Simulation summary

r2SCAN gives AlGaCaS4 (space group No. 125) a lowest optical phonon frequency at Γ (imaginary shown as negative) of 84.42 cm-1, an isotropic average of the lattice thermal conductivity tensor at 300 K of 3.158 W/(m·K), a phonon thermal conductivity perpendicular to the c-axis at 300 K of 1.962 W/(m·K), a lattice thermal conductivity in the c direction at 300 K of 5.550 W/(m·K) and a directionally averaged lattice thermal conductivity at 300 K without isotope scattering of 3.184 W/(m·K).
r2SCAN gives PdBaTe2O6 (space group No. 15) a lowest optical phonon frequency at Γ (imaginary shown as negative) of 35.31 cm-1, an average high-frequency dielectric constant of 3.968 and a long-wavelength refractive index n∞ averaged over polarisation directions of 1.992.
r²SCAN+U+rVV10 gives Re2NiO8 (space group No. 12) a pressure dependence ∂νi/∂P of the highest-frequency vibration of -7.8 cm-1/GPa, a −∂ln ν/∂ln V for the topmost phonon mode of -0.07, a minimum mode Grüneisen parameter for frequencies at or above 50 cm-1 of -0.4 and an incompressibility of 9.8 GPa.
r²SCAN with HSE06 band edges predicts that Mg on Tm's site in Tm3B5O12 (space group Pmna) (site 8i at 0.14 -0.0 0.31) (remark: further charges may be stable) has a N_unpaired (excluding 4f, q = 0) of 1 and a N_unpaired (excluding 4f, q = -1) of 0.00.
r2SCAN predicts that Cr9Mn3S16 (space group No. 160) has a net magnetic moment μ of 1.18 μ_B/atom.
r²SCAN + spin-orbit coupling predicts that SnB2S4 (space group No. 66) has an undoped a-axis Seebeck coefficient at 900 K of 546 μV K⁻¹, a b-axis Seebeck coefficient αb (undoped, T = 900 K) of 287 μV K⁻¹ and a Seebeck coefficient along c at zero doping and T = 900 K of 173 μV K⁻¹.
HSE06 + spin-orbit coupling predicts that electrons in CuCd2GaS4 (space group Cm) has a maximum PF/τ at 300 K of 1.7 ×10¹⁰ W/(m K² s), a maximum PF/τ at 600 K of 4.8 ×10¹⁰ W/(m K² s) and a maximum PF/τ at 900 K of 8.9 ×10¹⁰ W/(m K² s).
r2SCAN predicts that AlPt2Sr2 (space group No. 43) has an average atomic basin volume of strontium from Bader analysis of 19.6 Å^3, an average atomic basin volume of platinum from Bader analysis of 33.5 Å^3 and an average atomic basin volume of aluminum from Bader analysis of 14.3 Å^3.
PBEsol gives a GaSc5N6(0 1 0) slab (space group No. 12) (4.7 Å thick layer) an E_vac − EF of 3.47 eV.
r²SCAN + spin-orbit coupling gives electrons in AlVO4 (space group P63mc) a thermoelectric power (TEP) at 300 K with doping of 1e+18 per cubic centimetre of -728 μV K⁻¹, a thermoelectric power (TEP) at 300 K with doping of 1e+19 per cubic centimetre of -530 μV K⁻¹, a thermoelectric power (TEP) at 300 K with doping of 1e+20 per cubic centimetre of -333 μV K⁻¹ and a thermoelectric power (TEP) at 300 K with doping of 1e+21 per cubic centimetre of -145 μV K⁻¹.
r²SCAN + spin-orbit coupling gives holes in CsCa(NO2)3 (space group R3) (remark: The holes are so heavy that they may hop rather than move in bands, which the calculation assumes) a maximum PF/τ at 300 K of 13 ×10¹⁰ W/(m K² s), a maximum PF/τ at 600 K of 14 ×10¹⁰ W/(m K² s) and a maximum PF/τ at 900 K of 14 ×10¹⁰ W/(m K² s).
r²SCAN+U gives AlNiKF6 (space group No. 74) a modulus of rigidity of 37 GPa and an elastic modulus of 92 GPa.
r2SCAN predicts that Ga3Pt2Ca2Ge (space group No. 8) has an imaginary dielectric function ε2 (interband only) at 3 eV of 11 and an imaginary dielectric function ε2 (interband only) at 5 eV of 7.8.
r2SCAN gives Ni4Fe (space group No. 87) a mass per unit volume of 8.958 g/cm^3, a mean nearest-neighbour (NN) spacing of 2.468 angstrom, a length of lattice vector a of 5.538 angstrom, a length of lattice vector c of 3.513 angstrom and an average distance d_avg from Fe to the 12 nearest atoms of 2.481 angstrom. In the lab, Fe0.2Ni0.8 (alloy, fcc, Fm-3m) shows a density of 8.65 g/cm³ (298 K).
r²SCAN+rVV10 predicts that a ZnBePo2(0 0 1) slab (space group No. 122) has a surface energy σ of 0.54 J m-2.
PBEsol gives TiSiO4 (space group No. 109) a calculated electronic band gap of 1.53 eV.
HSE06 predicts that CdGaInO4 (space group No. 160) (at the lattice parameters of InGaZnO4) has a calculated electronic band gap of 2.70 eV.
HSE06 on a learned potential's paths gives Ag diffusion via vacancies in Ag2K2GeS4 (space group No. 70) (ion charge: 1, path: the easiest) an Em of 0.79 eV.
r²SCAN+U shifted to the HSE06 gap gives Ta2MnO6 (space group No. 60) a refractive index in the long-wavelength limit of 2.13, an optical permittivity ε_opt of 4.52, a n at 589 nm of 2.18, an optical birefringence (λ → ∞) of 0.047, a double refraction for 589 nm light of 0.055 and an Abbe coefficient of 27. In the lab, it shows a size of the birefringence of 0.15 (manganotantalite, single crystal, at 589 nm).
r2SCAN predicts that TbCo2Ge2 (space group I4/mmm) has a Bader partial charge averaged over Tb sites of 1.62 e, a Bader partial charge averaged over Co sites of -0.28 e and a Bader partial charge averaged over Ge sites of -0.53 e.
r2SCAN predicts that FeGa2S4 (space group I-42m) (at 300 K) has a percentage ratio of third-order to harmonic forces under classical thermal sampling of 18, a percentage contribution of four-phonon processes to the scattering of heat-carrying phonons of 6 and a tunnelling contribution as a percentage of thermal conductivity of 0.00.
MACE-MPA-0 (machine-learned potential) predicts that NiO (space group I4/mmm) (remark: not the ground state) has a V/N of 9.6 Å³/atom. Experimentally, NiO (Fm-3m) has a volume of 9.08 Å³/atom (diffraction).
r2SCAN predicts that Sc4Y2S9 (space group No. 165) has a Vzz(Y) of 1.68 ×10²¹ V/m² and a ηQ(Y) of 0.00.
r²SCAN+rVV10 gives a film of cubic MnO (100) on orthorhombic Na2PtO2 (010) a work of separation per unit area of 1.37 J m-2, a closest atomic contact across the interface of 2.27 angstrom and an interfacial dipole energy of 0.61 eV.